First-principles data

We ran r2SCAN+D4 on Magnéli phase V5O9 (space group P-1) and found that its V/N is 9.9 Å³ per atom. In experiments on V5O9 (P-1), the volume is 9.99 Å³/atom (diffraction).
We ran r2SCAN+rVV10 on triclinic C13H14O3 (space group P-1) and found that its V/N is 8.8 Å³ per atom.
When orthorhombic Sn5Pb3Si2 (space group Imm2) is calculated with SevenNet-0 (machine-learned potential) (remark: doubtful: it relaxed to a cell whose proportions differ from the given one's by over 8%), the V/N is 35.0 Å³ per atom.
We ran LDA on monoclinic Ge2S3 (space group C2/m) and found that its V/N is 18.1 Å³ per atom.